Calculated properties

According to r²SCAN+rVV10, Ta2AlC (0001) on top of CaCN2 (01-12), lattice match 2 (remark: this method failed a lab check: work of separation) has a work per unit area to separate the interface into two free surfaces of 1.35 J m-2.
At the DFT-r2SCAN level, NaLa2RuO6 (P21/c) (at 600 K) shows a size of cubic forces relative to harmonic forces in per cent for classical thermal motion of 22, a four-phonon percentage of the total scattering rate of heat-carrying phonons of 12 and a coherences' conductivity κ_C as a percentage of total lattice thermal conductivity of 28.
At the PBEsol+SOC level, L12 FePd3 (-0.8% uniaxial strain along [110]) shows a net magnetization of 1.1 μB/atom. As measured, unstrained FePd3 (Pm-3m) has a saturation moment per atom of 1.09 μB (experimental moment per formula unit).
At the B3LYP level, szomolnokite (FeSO4·H2O) (No. 15) shows a V/N of 11 Å³ per atom. Experiment gives it a volume of 10.12 Å³/atom (298 K, diffraction).
At the DFT-r2SCAN level, BGaMg2O5 (No. 55) shows a thermal expansion contribution to the band gap temperature coefficient at 300 K of -0.24 meV/K, a band gap shift due to zero-point lattice expansion of -89 meV and an implicit (lattice dilation) shift of E_g at 300 K from its static-lattice value of -126 meV.
According to r²SCAN+rVV10, InSbTe (No. 164) has a ΔE_f of -0.3 eV per atom.
According to DFT-PBEsol, Al3As2InPSb (No. 6) has a minimum optical phonon frequency ω_min at the Γ point (imaginary modes negative) of 41.50 cm^-1.
According to DFT-r2SCAN, AlSn3Sr (No. 107) has an unscreened intraband plasma energy of 6.01 eV, a minimum unscreened plasma energy over polarizations of 1.68 eV, a position of the lowest plasmon resonance of 12.31 eV, a solar absorptance α_s (opaque) of 37 %, a VLT (10 nm film) of 20 % and an energy width ΔE of the hyperbolic window of 0.70 eV.
At the DFT-r2SCAN level, Y2MgCo (P4/mmm) shows a L* (CIELAB colour) of 76, a color coordinate a* of -2, a CIELAB b* (+ yellow, − blue) of -2 and a CIELAB chroma C* of 3.
At the DFT-r2SCAN level, H4Na2Pd (No. 139) shows an α_e of 2.09, a polaron binding energy for electrons of 75 meV, an effective mass of the electron polaron of 0.66 m_e, a Fröhlich α (holes) of 5.73 and a mean polar LO phonon energy of 35 meV.
At the DFT-HSE06 level, O_i in GeO5Pb3 (No. 4) (remark: further charges may be stable) shows a transition level (+2/0) above E_v of 0.76 eV, a transition level (+2/0) below E_c of 2.54 eV, a transition level (0/−2) above E_v of 1.52 eV and a transition level (0/−2) below E_c of 1.79 eV.
According to DFT-r2SCAN, AsCr2N (No. 59) has a ρλ along the worst axis of 112 ×10⁻¹⁶ Ω m².
According to DFT-r2SCAN, GeMgN5Sc3 (No. 6) has a D_calc of 4.29 g/cc, a ΔE vs. competing phases of 79 meV per atom, a cohesive energy of 5.68 eV per atom and a DOS(E_F) of 0.03 per eV per atom.
According to DFT-r2SCAN, Fe3Nb2Rh (No. 194) has a computed energy gap of 0.0 eV.
At the DFT-r2SCAN level, AmO16V4Y3 (No. 21) shows a ΔE_f of -3.2 eV per atom.
At the DFT-r2SCAN level, F7LaPd (No. 14) shows a stiffness matrix element C44 of 44.4 GPa, a stiffness matrix element C55 of 35.9 GPa, a stiffness matrix element C66 of 28.5 GPa, a stiffness matrix element C15 of 19.3 GPa, a stiffness matrix element C25 of -11.1 GPa and a stiffness matrix element C35 of 4.2 GPa.